Computed values

According to r2SCAN, K₄Na₃LiSi₈ (P2₁/c) has a V/N of 27.7 Å³/atom.

According to MS-PBEl, Cd₆S₄SeTe (P3m1) has a V/N of 28.0 Å³/atom.

According to HSE06+D3, C₅H₈NO₃PS (P2₁/c) has a V/N of 10.2 Å³/atom. Experimentally, it has a volume of 10.47 Å³/atom (180 K, diffraction).

According to r2SCAN+SOC, LaInSiGe (P3m1) has a V/N of 24.4 Å³/atom.

According to r2SCAN+rVV10, Er₂Tl₃In₃ (Pmmm) has a V/N of 24.5 Å³/atom.

According to PBEsol, silicon ditelluride (Pa3̄) has a V/N of 25.3 Å³/atom.

According to r2SCAN+U, SrV3O8 (C2/m) has a V/N of 14.1 Å³/atom.

At the r2SCAN level, CdZnSe2 (Amm2) shows a V/N of 22.7 Å³/atom.

At the r2SCAN+U level, Ba3CrNb2O9 (P-3m1) shows a V/N of 13.3 Å³/atom.

At the r2SCAN level, Cs₂TlZrOF₅ (I4mm) shows a V/N of 21.4 Å³/atom.

At the r2SCAN level, HfTiN₂S (I4mm) shows a V/N of 18.3 Å³/atom.

At the PBEsol level, TiTaGe (I4/mmm) shows a V/N of 16.7 Å³/atom.

According to r2SCAN, ScPt₂Si₂ (P4/nmm) has a V/N of 16.1 Å³/atom.

According to r2SCAN, DyScO₂Se (P2₁/m) has a V/N of 17.1 Å³/atom.

According to HSE06, MgZn3Hg2S2Se4 (Cm) has a V/N of 24.5 Å³/atom.

According to r2SCAN, Ni₃Co₂Te₈ (C2/m) has a V/N of 23.2 Å³/atom.